DFT results

galena (PbS) / PBEsol / unit-cell parameter a: 5.903 Å / theoretical density: 7.726 g/cm3 / nearest-neighbor distance averaged over all atoms: 2.951 Å / average distance d_avg from Pb to the 6 nearest atoms: 2.951 Å; vs measured: a = 5.936 Å (halite, 298 K), density 7.5 g/cm³ (300 K)
YAgSe2 [P3m1] / HSE06 / ΔHf: -1.43 eV atom⁻¹
Si3C2 [R-3m, rhombohedral], boron replacing carbon (site 2 of 2), 1/16 substitution / PBE / density of states within about 0.4 eV of the Fermi energy: 0.101 states/eV per atom
LaCu2O4 [C2/c], start: r²SCAN / spin-polarised G₀W₀@r²SCAN (with PBEsol+U's spin-orbit coupling added) / exchange splitting of the conduction band edge from G0W0 on top of r2SCAN including spin-orbit coupling: 0.00 eV / position of the lowest empty d state relative to the CBM from r²SCAN-based G₀W₀ with spin-orbit coupling: 0.00 eV
CsBa2HfS4Cl [I4/mcm] / HSE06 / theoretical bandgap energy: 3.29 eV
CdP4 [P21/c, monoclinic] / r2SCAN / volume per atom: 20.7 Å³ per atom; vs measured: volume 20.67 Å³/atom (diffraction)
RbTaO3 [R-3, rhombohedral] / r2SCAN / static dielectric constant ε0: 9.3; vs measured: RbTaO3 (Pm-3m): static permittivity 1500 (300 K, LCR meter)
SrOs2As2 [I4/mmm, tetragonal] / r2SCAN / incompressibility: 90 GPa
TbMgAg [P-62m, hexagonal] / PBE / incompressibility: 58 GPa
PbSbO2Cl [Cmcm] / HSE06 / Heyd–Scuseria–Ernzerhof (HSE06) bulk modulus B: 52 GPa / G_HSE06: 25 GPa / HSE06 Young's modulus: 65 GPa
Sc3AlC4 [Immm, orthorhombic] / r2SCAN / theoretical density: 3.77 g/cm3 / atomization energy per atom: 6.33 eV atom⁻¹ / N(EF): 0.22 per eV per atom
Cs2HgPb [I-42m, tetragonal] / HSE06 / theoretical bandgap energy: 0.00 eV
NiCr2Se2S2 [C2/m, monoclinic] / r2SCAN / DOS effective mass of electrons mde: 5.97 m_e / electron effective mass in the lightest direction: 1.70 m_e / electron effective mass in the heaviest direction: 3.55 m_e / energy separation to the next conduction band at the CBM: 0.53 eV / valence-band DOS effective mass: 1.34 m_e / hole effective mass in the lightest direction: 0.30 m_e
LiPt3O4 [Pm-3n] / PBE / theoretical density: 11.66 g/cm3 / ΔE vs. competing phases: 0 meV per atom / atomization energy per atom: 4.59 eV atom⁻¹ / N(EF): 0.18 per eV per atom
Li3FeN2 [Ibam] / HSE06 / magnetic moment per atom: 0.00 μB per atom
TiAgPt2 [P-6m2, hexagonal] / r2SCAN / volume per atom: 15.9 Å³ per atom